Simulation summary

- bcc elemental tantalum, +0.5% isotropic strain within the (001) plane: r2SCAN volume 18.1 Å³/atom; vs lab value: unstrained Ta (Im-3m): volume 18.01 Å³/atom (diffraction)
- Cs2CoI4 (Pnma): r2SCAN volume 47.2 Å³/atom
- calcium wolframate (P2/c): r2SCAN+rVV10 volume 12.5 Å³/atom; vs lab value: CaWO4 (I41/a): volume 13.03 Å³/atom (diffraction)
- K2MgGeCl6 (Fm-3m): r2SCAN+rVV10 volume 26.1 Å³/atom
- Zr3Mo3P2S (P-62m): PBE volume 15.9 Å³/atom
- zinc-blende CuCl (F-43m): PET-OMAD-S (machine-learned potential) volume 18.5 Å³/atom; vs lab value: volume 19.90 Å³/atom (diffraction)
- GaAl2BN4 (I-42m), +0.8% isotropic strain within the (100) plane: PET-MAD-S 1.6+D3(BJ) (machine-learned potential) volume 9.3 Å³/atom
- PbFCl-type CaFCl: r2SCAN volume 17.2 Å³/atom; vs lab value: volume 17.23 Å³/atom (diffraction)